{"formula": "layered perovskite Sr2MoO4", "sg": "I4/mmm", "case": "j: 0.2, double counting: following, kelvin: 600", "xc": "r²SCAN+DMFT at 600 K with J = 0.2 eV, paramagnetic", "paramagnet's gap by DMFT [eV]": 0.0, "mass enhancement by DMFT": 1.46, "electronic heat capacity coefficient γ by DMFT, per formula unit [mJ/(mol K²)]": 9.4, "paramagnet's largest lasting local moment along one axis by DMFT [μB]": 0.44, "largest instantaneous local moment along one axis by DMFT [μB]": 1.63, "observed": "Sr2MoO4 (I4/mmm): band gap 0 eV (a metal, no gap), Sommerfeld coefficient 11.97 mJ/(mol K²) (below 10 K, by heat-pulse calorimetry, on a polycrystal)"}
{"formula": "TiV₃ intermetallic", "sg": "Fm3̄m", "case": "double counting: fixed, bands: pbesol, kelvin: 600", "xc": "PBEsol+DMFT at 600 K with a fixed double counting, paramagnetic", "paramagnet's gap by DMFT [eV]": 0.0, "mass enhancement by DMFT": 1.41, "electronic heat capacity coefficient γ by DMFT, per formula unit [mJ/(mol K²)]": 28.9, "paramagnet's largest lasting local moment along one axis by DMFT [μB]": 0.63, "largest instantaneous local moment along one axis by DMFT [μB]": 2.04, "observed": "V0.75Ti0.25 (alloy, bcc, Im-3m): Sommerfeld coefficient 10.6 mJ/(mol K²) (normal state)"}
{"formula": "B20 MnSi", "sg": "P2₁3", "case": "double counting: fixed, bands: pbesol, kelvin: 600", "xc": "PBEsol+DMFT at 600 K with a fixed double counting, paramagnetic", "paramagnet's gap by DMFT [eV]": 0.0, "mass enhancement by DMFT": 1.80, "electronic heat capacity coefficient γ by DMFT, per formula unit [mJ/(mol K²)]": 10.9, "paramagnet's largest lasting local moment along one axis by DMFT [μB]": 0.70, "largest instantaneous local moment along one axis by DMFT [μB]": 1.95, "observed": "MnSi (P213): band gap 0 eV (a metal, no gap), Sommerfeld coefficient 36.4 mJ/(mol K²) (heat capacity)"}
{"formula": "Ti₂GeC MAX phase", "sg": "P6₃/mmc", "xc": "r²SCAN+DMFT at 600 K with a fixed double counting, paramagnetic", "paramagnet's gap by DMFT [eV]": 0.0, "mass enhancement by DMFT": 1.11, "electronic heat capacity coefficient γ by DMFT, per formula unit [mJ/(mol K²)]": 4.8, "largest instantaneous local moment along one axis by DMFT [μB]": 1.55, "paramagnet's largest lasting local moment along one axis by DMFT [μB]": 0.07, "observed": "band gap 0 eV (a metal, no gap), Sommerfeld coefficient 4.8 mJ/(mol K²) (at low temperatures, from the heat capacity)"}
{"formula": "B2 ScCo", "xc": "r²SCAN+DMFT at 600 K with a fixed double counting, paramagnetic", "paramagnet's gap by DMFT [eV]": 0.0, "electronic heat capacity coefficient γ by DMFT, per formula unit [mJ/(mol K²)]": 2.4, "observed": "band gap 0 eV (CsCl type, a metal, no gap), Sommerfeld coefficient 2.96 mJ/(mol K²) (CsCl type)"}
{"formula": "α-V₂C", "xc": "r²SCAN+DMFT at 600 K with a fixed double counting, paramagnetic", "paramagnet's gap by DMFT [eV]": 0.0, "mass enhancement by DMFT": 1.21, "electronic heat capacity coefficient γ by DMFT, per formula unit [mJ/(mol K²)]": 3.8, "largest instantaneous local moment along one axis by DMFT [μB]": 1.77, "paramagnet's largest lasting local moment along one axis by DMFT [μB]": 0.10, "observed": "VC0.5 (alloy, orthorhombic, Pbcn): band gap 0 eV (a metal, no gap), Sommerfeld coefficient 2.27 mJ/(mol K²)"}
{"formula": "RuO₂ (ruthenium oxide)", "sg": "P4₂/mnm", "case": "double counting: following, bands: pbesol, kelvin: 600", "xc": "PBEsol+DMFT at 600 K with no U on the anions, paramagnetic", "paramagnet's gap by DMFT [eV]": 0.0, "mass enhancement by DMFT": 1.20, "electronic heat capacity coefficient γ by DMFT, per formula unit [mJ/(mol K²)]": 5.1, "paramagnet's largest lasting local moment along one axis by DMFT [μB]": 0.18, "largest instantaneous local moment along one axis by DMFT [μB]": 1.51, "observed": "RuO2 (P42/mnm): Sommerfeld coefficient 5.13 mJ/(mol K²) (from 1.1 to 10 K, from the heat capacity, on a single crystal); RuO2 (rutile, P42/mnm): band gap 0 eV (metallic, no gap)"}
{"formula": "Sc₃FeC₄ (scandium iron carbide)", "sg": "Immm", "case": "double counting: fixed, bands: r2scan, kelvin: 600", "xc": "r²SCAN+DMFT at 600 K with a fixed double counting, paramagnetic", "paramagnet's gap by DMFT [eV]": 0.0, "mass enhancement by DMFT": 1.37, "electronic heat capacity coefficient γ by DMFT, per formula unit [mJ/(mol K²)]": 9.3, "paramagnet's largest lasting local moment along one axis by DMFT [μB]": 0.36, "largest instantaneous local moment along one axis by DMFT [μB]": 1.72, "observed": "Sc3FeC4 (Immm): band gap 0 eV (a metal, no gap), Sommerfeld coefficient 16.96 mJ/(mol K²) (from C/T vs T^2 fit between 7 and 14 K, specific heat)"}